Simulation summary

[SevenNet-l3i5+D3(BJ) (machine-learned potential)] NaLiCl2 (I-42d): formation energy = -1.89 eV/atom
[r2SCAN] Nb2CaO6 (C2/m): formation energy = -3.17 eV/atom; vs expt.: Nb2CaO6 (Pbcn): formation enthalpy = -2664 kJ/mol (powder, 298.15 K)
[r2SCAN+rVV10] 4Hb-TaS2 (P63/mmc): formation energy = -1.21 eV/atom; vs expt.: TaS2 (hexagonal): formation enthalpy = -354 kJ/mol (298 K)
[r2SCAN+rVV10] Au2Cs2Se3 (C2/c): formation energy = -0.77 eV/atom
[r2SCAN] PdLaBN (P4/nmm): formation energy = -1.12 eV/atom
[r2SCAN+U+rVV10] FeBi2F8 (C2/m): formation energy = -2.57 eV/atom
[r2SCAN+D3(BJ)-ATM] Nb5TiGe2 (Amm2): formation energy = -0.31 eV/atom
[mBEEF] PdFe3 (Immm) (remark: doubtful: it includes the strain energy of another functional's geometry): formation energy = -0.08 eV/atom
[optB86b-vdW] GaCl3 (C2/m): formation energy = -1.25 eV/atom; vs expt.: formation enthalpy = -525 kJ/mol (298 K, thermochemical tables)
[r2SCAN+rVV10] C2H6N6O2 (Cc): formation energy = -0.19 eV/atom
[r2SCAN] SrAu4Sn (C2/m): formation energy = -0.44 eV/atom
[r2SCAN] YPd3S4 (Pm-3n): formation energy = -1.05 eV/atom
[r2SCAN] InNi6As (P4/mmm): formation energy = -0.10 eV/atom
[r2SCAN+rVV10] SnThCs2Te4 (P2/m): formation energy = -1.18 eV/atom
[r2SCAN] Al4Co5 (I4/mmm): formation energy = -0.32 eV/atom
[PBEsol] La4Ge2SSe (Imma), 46% unlike-species pairs, Imma ordering: formation energy = -1.47 eV/atom
[r2SCAN] PuCaO2Br (P21/m): formation energy = -3.03 eV/atom
[r2SCAN] Zr2N2Te (P63/mmc): formation energy = -1.66 eV/atom
[r2SCAN] ZnIr2Ru3Si4 (C2/m): formation energy = -0.53 eV/atom
[r2SCAN] TmCuAl (P-62m): formation energy = -0.52 eV/atom
[HSE06] Y2CoPt (P4/mmm): formation energy = -0.88 eV/atom
[r2SCAN] Ag2TeO3 (P21/c): formation energy = -0.64 eV/atom
[r2SCAN+rVV10] Tl3BSe2S (P21/m): formation energy = -0.42 eV/atom
[LDA] Al2GaInN3As (Pm) (remark: doubtful: it includes the strain energy of another functional's geometry): formation energy = -0.54 eV/atom
[r2SCAN+rVV10] GeV2Se5 (C2/m): formation energy = -0.69 eV/atom
[PBEsol] Al3CuNiRh (Amm2): formation energy = -0.50 eV/atom
[r2SCAN] Ga2Au2ZrGd (P-6m2): formation energy = -0.77 eV/atom
[r2SCAN] Ir6FeMg (P4/mmm): formation energy = -0.12 eV/atom
[HSE06] LaCd3C2N4F5 (Cm): formation energy = -1.46 eV/atom
[r2SCAN] SnCoZr (Pnma): formation energy = -0.38 eV/atom
[r2SCAN] Sc2Co3Ga9 (C2/c): formation energy = -0.43 eV/atom
[HSE06] ZnCd2CaSe4 (R3m): formation energy = -1.04 eV/atom